First-principles data

r2SCAN+rVV10 predicts that YNi4PSe4 (space group No. 12) (remark: the magnetic order is undecided) has a largest atomic moment of 0.17 μB, a magnetisation of 0.02 T, a size of the spin polarisation at Fermi level of 10 % and a lead of parallel spins over the best other order of 0.0 meV per magnetic atom.

r²SCAN gives LaCu2O4 (space group Cmmm) (remark: the magnetic order is undecided) a largest atomic moment of 0.43 μB, a magnetisation of 0.00 T, a size of the spin polarisation at Fermi level of 0.00 % and a lead of parallel spins over the best other order of -1 meV per magnetic atom.

r2SCAN+rVV10 gives CoMnSe3 (space group No. 31) (remark: the magnetic order is undecided) a largest atomic moment of 4.07 μB, a magnetisation of 0.12 T, a size of the spin polarisation at Fermi level of 95 % and a lead of parallel spins over the best other order of -74 meV per magnetic atom.

r²SCAN predicts that GdGa2 (space group No. 191) has a largest atomic moment of 7.17 μB, a magnetisation of 0.00 T, a size of the spin polarisation at Fermi level of 0.00 % and a lead of parallel spins over the best other order of -9 meV per magnetic atom.

r2SCAN+U predicts that BaNi7Al4Ti2O18 (space group P-1) has a largest atomic moment of 1.68 μB, a magnetisation of 0.00 T and a lead of parallel spins over the best other order of -31 meV per magnetic atom.

r²SCAN gives Nb2CrB2 (space group P4/mbm) (remark: the magnetic order is undecided) a largest atomic moment of 0.34 μB, a magnetisation of 0.03 T, a size of the spin polarisation at Fermi level of 35 % and a lead of parallel spins over the best other order of 2 meV per magnetic atom.

r2SCAN+U gives inverse spinel NiFe2O4 (space group No. 74) a largest atomic moment of 3.96 μB, a magnetisation of 0.32 T and a lead of parallel spins over the best other order of -207.1 meV per magnetic atom. In the lab, NiFe2O4 (inverse spinel, Fd-3m) shows an ordered moment of 4.73 μB (for Fe, octahedral B site, neutron diffraction). In the lab, NiFe2O4 (spinel, Fd-3m) shows a saturation magnetisation of 0.34 T (saturation).

r²SCAN predicts that Co2VAl (space group Fm-3m) has a largest atomic moment of 1.12 μB, a magnetisation of 0.50 T, a size of the spin polarisation at Fermi level of 100 % and a lead of parallel spins over the best other order of 98 meV per magnetic atom. When Co2VAl (Fm-3m) is measured, the ordered moment is 0.92 μB (for Co) and the saturation moment per atom is 0.412 μB (L2_1/B2, partial B2 disorder).

r²SCAN gives MnTc2O6 (space group No. 162) a largest atomic moment of 2.40 μB, a magnetisation of 0.00 T and a lead of parallel spins over the best other order of -22.4 meV per magnetic atom.

r2SCAN+U predicts that La4Cu4O9 (space group No. 25) has a largest atomic moment of 0.63 μB, a magnetisation of 0.00 T and a lead of parallel spins over the best other order of -33.8 meV per magnetic atom.

r²SCAN predicts that MnZn2 (space group No. 191) has a largest atomic moment of 3.89 μB, a magnetisation of 0.00 T, a size of the spin polarisation at Fermi level of 0.00 % and a lead of parallel spins over the best other order of -31.1 meV per magnetic atom.

r²SCAN gives V4O9 (space group No. 62) a largest atomic moment of 0.59 μB, a magnetisation of 0.16 T, a size of the spin polarisation at Fermi level of 100 % and a lead of parallel spins over the best other order of 4 meV per magnetic atom.